With DFT-PBEsol, we obtain for Fe2VSe4 in C2/m a resistivity at 300 K of 320 μΩ cm.
With DD-RSH-CAM, we obtain for F on O's site in beta-B2O3 in Cmc21 (site 4a at 0 0.25 0.93) (remark: further charges may be stable) a transition level above valence band (+1/-1) of 7.59 eV and a transition level below conduction band (+1/-1) of 5.37 eV.
Calculations on B<sub>2</sub>AlP<sub>2</sub>As in #119 with DFT (r2SCAN) yield a computed band gap of 0.9 eV.
With DFT (r2SCAN), we obtain for a-B<sub>15</sub>Co<sub>19</sub>Fe<sub>61</sub>W<sub>5</sub> (remark: a learned potential made the glass) a density of 8.47 g/cm³.
With DFT (r2SCAN), we obtain for TaKO<sub>3</sub> in #221 (under biaxial strain of +1.5% in the (110) plane, other dimensions fixed) a mean distance to the nearest neighbour of 2.179 Å, a shortest distance from Ta to its first shell of neighbours of 2.013 Å and a longest distance from Ta to its first shell of neighbours of 2.028 Å.
Calculations on H<sub>i</sub> in WY<sub>2</sub>O<sub>6</sub> in #19 with r²SCAN with HSE06 band edges yield an emission width at 300 K (hole capture at charge 0) of 0.68 eV.
Calculations on BaVP<sub>2</sub>O<sub>8</sub> in #12 (calculated at 300 K) with r²SCAN+U yield a median speed (heat carriers along the best direction) of 2.5 km/s and a median lifetime (heat carriers along the best direction) of 1.0 ps.
With r²SCAN+U+rVV10, we obtain for MnBr2 in P-3m1 (at 300 K) a lattice thermal conductivity of 2.8 W/(m K), an isotopically pure lattice thermal conductivity of 2.8 W/(m K), a lattice thermal conductivity in 100 nm grains of 2.2 W/(m K), a lattice thermal diffusivity of 1.9 mm²/s, an isochoric heat capacity of 1.49 MJ/(m³ K) and a heat capacity weighted anharmonic linewidth percent of frequency of 3.5.
Calculations on CdAuCa in #62 with DFT (r2SCAN) yield an absorption of a small sphere in water (400 to 700 nm) of 24 μm²/μm³ and an absorption of a small sphere in water (700 to 1350 nm) of 5.5 μm²/μm³.
Calculations on GaFeTeO<sub>6</sub> in #163 with DFT (r2SCAN) yield a bulk modulus of 187 GPa.
With DFT (r2SCAN), we obtain for LiGaSe2 in Pna21 a mean Bader basin volume (Li) of 3.8 Å³, a mean Bader basin volume (Ga) of 14.5 Å³ and a mean Bader basin volume (Se) of 37.7 Å³.
Calculations on Zn<sub>2</sub>YSrSi<sub>2</sub> in #164 with DFT-PBEsol yield a volume of 21 Å³ per atom.
Calculations on C<sub>24</sub>H<sub>20</sub>Cd<sub>2</sub>Cl<sub>2</sub>N<sub>12</sub>O<sub>2</sub> in #2 with r²SCAN+rVV10 yield an energy above hull of 258 meV/atom, a cohesive energy of 4.92 eV/atom and a density of 1.91 g/cm³.
Calculations on Pb<sub>3</sub>Sr<sub>5</sub>F in #140 with DFT (r2SCAN) yield a magnetisation of 0.033 T and a spin polarisation at Fermi level of -47 %.
Calculations on a (1 0 0)-oriented surface of Ga<sub>3</sub>La in #12 (d<sub>slab</sub> = 10.9 Å) with r²SCAN+SOC (remark: doubtful: it includes the strain energy of another functional's geometry) yield a surface energy of 0.9 J/m².
Calculations on RbLiSb2Se4 in Cmcm with r²SCAN+rVV10 yield an electrons per atom (filled shells, Rb 4p) of 6.0, a band centre from the valence band top (filled shells, Rb 4p) of -11.00 eV, an electrons per atom (filled shells, Sb 5s) of 1.9, a band centre from the valence band top (filled shells, Sb 5s) of -8.58 eV, an electrons per atom (filled shells, Sb 5p) of 2.4 and an electrons per atom (filled shells, Se 4p) of 4.7.
Calculations on V<sub>Ti</sub><sup>0</sup> (site 1 of 2) in Rh<sub>3</sub>Ir<sub>3</sub>Ti<sub>2</sub> in #187 (24 atoms/cell) with PBEsol+DMFT yield a largest lasting moment of a d shell in the paramagnet of 0.072 μB and a largest instantaneous moment of a d shell of 1.561 μB.
Calculations on BiCdSrI in #166 with r²SCAN+rVV10 yield a volume of 37 Å³ per atom.
Calculations on Fm-3m LiF(100) on Fm-3m MgS(100) with r²SCAN+rVV10 yield a work of separation of 0.332 J/m², a shortest distance across of 2.10 Å and an interface dipole of -0.893 eV.
With DFT (r2SCAN), we obtain for In<sub>5</sub>Ti<sub>6</sub>Hf in #71 a net magnetic moment of 0.0 μB per atom.
Calculations on Pt<sub>2</sub>CaBa<sub>2</sub> in #127 with DFT (r2SCAN) yield a mean Bader charge (Ba) of 1.15 e, a mean Bader charge (Ca) of 0.94 e and a mean Bader charge (Pt) of -1.62 e.
Calculations on PbMg2SeTe2 in P3m1 with DFT-PBEsol yield a hole mass (harmonic mean over directions) of 0.592 m_e.
Calculations on Ga4SnSe7 in Pc (on the r2SCAN+rVV10 structure) with PBE0 yield a computed band gap of 3.3 eV. Experimentally, Ga4SnSe7 (Pc) has a band gap of 2.55 eV.
With DFT (r2SCAN), we obtain for SrAlSn3 in I4mm a volume of 29 Å³ per atom.